DFT results

PET-OMat-S (machine-learned potential) predicts that a neutral Sn-on-Se antisite defect (site 1 of 3) in monoclinic Cd<sub>4</sub>SnSe<sub>5</sub> in C2/m (30-atom simulation cell, with respect to the elemental phases) has a formation energy of 1.82 eV.

r2SCAN gives Mg2MnTi3S8 in R-3m a states at the Fermi level of 0.33 per eV per atom.

MACE-MPA-0 (machine-learned potential) gives Ba2CdWO6 in Fm-3m (on the lattice of Ba2MnWO6) (remark: without LO-TO splitting) a highest zone-center phonon of 851 cm-1. Measurements on unstrained Ba2CdWO6 (Fm-3m) find a highest zone-centre phonon of 845 cm⁻¹ (powder, Raman).

rev-vdW-DF2 predicts that monoclinic AlSe in C2/m (remark: doubtful: two programs disagree under rev-vdW-DF2) has a volume of 26.1 Å³/atom.

mBEEF predicts that AgTlSe2 in R-3m (+2.4% biaxial strain in the (11-20) plane) has a computed band gap of 0.00 eV. Experiment gives unstrained AgTlSe2 (phase not stated) a band gap of 0.72 eV.

r2SCAN predicts that cubic TaFe<sub>5</sub> in F-43m has a bulk modulus of 182 GPa.

r2SCAN+rVV10 predicts that monoclinic Li<sub>3</sub>Cr<sub>2</sub>PaTe<sub>6</sub> in C2/m has a states at Fermi level with spin-orbit coupling of 0.32 per eV per atom.

PBEsol gives tetragonal SrCaO<sub>2</sub> in I4<sub>1</sub>/amd an elastic constant C33 of 208.6 GPa, an elastic constant C44 of 63.21 GPa, a Poisson's ratio (Hill average) of 0.233, a longitudinal speed of sound in a polycrystal of 6.644 km/s, a transverse speed of sound in a polycrystal of 3.921 km/s and an elastic Debye temperature of 522.1 K.

r2SCAN+U gives triclinic Sr<sub>4</sub>Ca<sub>4</sub>Mn<sub>5</sub>Fe<sub>3</sub>O<sub>24</sub> in P1 a magnetic moment of 0.38 μB/atom.

r2SCAN gives Sc3P2Se in P-3m1 a mean Bader basin volume (Sc) of 10.8 Å³, a mean Bader basin volume (P) of 27.2 Å³ and a mean Bader basin volume (Se) of 29.2 Å³.

r2SCAN predicts that Nb2P5 in Pnma has an elastic constant (C11) of 296 GPa, an elastic constant (C12) of 109 GPa, an elastic constant (C13) of 80.3 GPa, an elastic constant (C22) of 208 GPa, an elastic constant (C23) of 71.0 GPa and an elastic constant (C33) of 320 GPa.

r2SCAN predicts that hexagonal U<sub>2</sub>ScB<sub>6</sub>C<sub>3</sub> in P6/mmm has a colour CIELAB (L*) of 74, a colour CIELAB (a*) of 0.00, a colour CIELAB (b*) of 2 and a colour CIELAB (C*) of 2.

BEEF-vdW predicts that cubic AcSCl in F-43m (biaxial ε<sub>∥</sub> = -1%, (111) plane) has a lowest optical phonon at the zone centre (negative if imaginary) of 142.0 cm⁻¹.

HSE06+D3 predicts that rhombohedral C<sub>5</sub>N<sub>4</sub> in R3c (biaxial ε<sub>∥</sub> = +3%, (11-20) plane) has an onset of strong absorption (10 per μm) of 7.982 eV, a reflectance at 589 nm of 5.084 %, a refractive index at 589 nm of 1.582, an extinction coefficient at 589 nm of 0.000, a refractive index at 193 nm of 1.847 and an extinction coefficient at 193 nm of 0.000.

r2SCAN gives monoclinic ScAg<sub>8</sub>Zn<sub>2</sub> in C2/m a field gradient Vzz (Sc) of 0.84 ×10²¹ V/m², a field gradient's asymmetry (Sc) of 0.77, a quadrupole coupling size (Sc) of 4.45 MHz, a highest NQR line (Sc) of 0.893 MHz, a field gradient Vzz (Zn) of -1.24 ×10²¹ V/m² and a field gradient's asymmetry (Zn) of 0.62.

HSE06 predicts that Ni2AgGa2 in P-3m1 has a computed band gap of 0.00 eV.

LMBJ predicts that orthorhombic K<sub>4</sub>Au<sub>2</sub>PBi in Amm2 (+2% strain along the [100] axis, no transverse cell relaxation) (remark: doubtful) has a hole mass (harmonic mean over directions) of 1.925 m_e.

r2SCAN+rVV10 shifted to the HSE06 gap gives trigonal Cs<sub>3</sub>ICl<sub>2</sub> in P-3m1 a refractive index at long wavelengths of 1.64, an electronic permittivity of 2.68, a refractive index at 589 nm of 1.66, a birefringence at long wavelengths of 0.008, a birefringence at 589 nm of 0.009 and a Abbe number of 35.

HSE06 predicts that Be on Ga's site next to a vacancy of N in wurtzite GaN in P63mc (remark: shallow levels aren't counted) has a highest stable charge of 2 e and a lowest stable charge of 0 e.

r2SCAN predicts that Ca3Si2P4 in P21/c (at 300 K) has a lattice thermal conductivity within one 100 nm grain (a) of 3.8 W/(m K), a lattice thermal conductivity within one 100 nm grain (b) of 3.3 W/(m K) and a lattice thermal conductivity within one 100 nm grain (c) of 4.4 W/(m K).

HSE06 gives a substitutional Zn impurity (Al or In site) at the In<sub>0.5</sub>Al<sub>0.5</sub>As/InP(001) interface (2D concentration of 1.43×10¹⁴ atoms per cm²) a segregation energy (from the interior of InP) of -0.14 eV, a segregation energy (from the interior of In0.5Al0.5As) of -0.01 eV and a partition energy (inside In0.5Al0.5As less inside InP) of -0.14 eV.

r2SCAN predicts that Sr2ScSbO6 in P21/c has a rms displacement at 298 K (Sb, a) of 0.050 Å, a rms displacement at 298 K (Sb, b) of 0.050 Å, a rms displacement at 298 K (Sb, c) of 0.049 Å, a rms displacement at 298 K (O, a) of 0.085 Å, a rms displacement at 298 K (O, b) of 0.091 Å and a rms displacement at 298 K (O, c) of 0.087 Å.

r2SCAN gives monoclinic Y<sub>2</sub>Ga<sub>3</sub>Ge<sub>2</sub> in C2/m a colour CIELAB (L*) of 83, a colour CIELAB (a*) of 0.00, a colour CIELAB (b*) of 0.00 and a colour CIELAB (C*) of 0.00.

r2SCAN gives Ca3Fe2N4 in Imm2 a mean spins with what they induce (Fe) of 2.08 μB.